| crystal | space group | system | functional | remark | result | experimental value |
|---|---|---|---|---|---|---|
| AlIn5Y6 | Cmmm | - | r²SCAN | - | mean Bader charge (Y) 1.39 e; mean Bader charge (In) -1.39 e; mean Bader charge (Al) -1.41 e | - |
| SnIrZr | P-62c | - | r²SCAN | - | shear modulus 77.3 GPa; Young's modulus 201 GPa; Poisson ratio 0.30; density 11.6 g/cm³; hydrostatic bulk modulus 167 GPa; universal anisotropy index 0.10 | - |
| cubic cesium sodium iron chloride | - | using the Hubbard-U-corrected r2SCAN-rVV10 structure | G0W0 from HSE06 | - | calculated least direct gap 4.78 eV | band gap = 2.07 eV |
| TiNiSi-type NiMnSi | - | - | r²SCAN | - | thermal expansion at 300 K (a) 9.4 ppm/K; thermal expansion at 300 K (b) 16.1 ppm/K; thermal expansion at 300 K (c) 9.8 ppm/K | - |
| Sn3Si | P21/c | - | r²SCAN | - | volume 31.6 Å³ per atom | - |
| AlIn7As5Sb3 | Pm | neutral native In interstitial (In_i), 32-atom supercell, referenced to the pure elements | GGA-PBEsol | doubtful | defect formation energy 2.03 eV | - |
| Ir4Ca3Ge4 | I-43m | - | r²SCAN | - | resistivity at 300 K 180.0 μΩ cm | resistivity = 400 μΩ cm (polycrystal, 300 K, four-probe) |
| HfRhIrSn | F-43m | - | r²SCAN | - | unscreened plasma energy of free electrons 2.23 eV; least unscreened plasma energy over polarisations 2.02 eV; lowest plasmon 14.35 eV; sunlight absorbed by an opaque piece 52 %; daylight through a 10 nm film 32 %; mean interband ε2 from 800 to 2500 nm 33 | - |
| Ga5Pr3O12 | Ia-3d | - | r²SCAN | - | energy of formation -2.72 eV per atom | - |
| PtCo3N | Pm-3m | - | r²SCAN + SOC | - | spin magnetisation 1.20 T | - |
| TaFeRuGe | F-43m | - | r²SCAN | - | log moment slope with log volume 2.10; hydrostatic bulk modulus 221 GPa | - |
| AlCu2Pt4Ru | P4/mmm | - | optB88-vdW | - | density of states within about 0.4 eV of the Fermi level 0.933 states/eV per atom | - |
| TaV4W | F-43m | - | r²SCAN | - | field gradient Vzz (Ta) 0.00 ×10²¹ V/m²; field gradient Vzz (V) 3.20 ×10²¹ V/m²; field gradient's asymmetry (V) 0.00; quadrupole coupling size (V) 4.03 MHz; highest NQR line (V) 0.863 MHz; field gradient Vzz (W) 0.00 ×10²¹ V/m² | - |
| CaFrBO3 | P213 | temp. 300 K | r²SCAN | - | frequency below which heat is carried (50%) 29 cm-1; frequency below which heat is carried (90%) 226 cm-1 | - |
| CrAsSe3 | Pnma | - | r²SCAN+rVV10 | - | bulk over shear modulus 1.54; longitudinal sound speed 3.45 km/s; transverse sound speed 2.03 km/s; mean sound speed 2.25 km/s; Debye temperature 238 K; minimum lattice thermal conductivity 0.52 W/(m K) | - |
| bismuthinite (bismuth sulfide) | Pnma | uniaxial strain ε = -1% along [001] | HSE06+D3(BJ) | - | calculated band gap 2.01 eV | unstrained Bi2S3 (Pnma): band gap = 1.3 eV (direct) |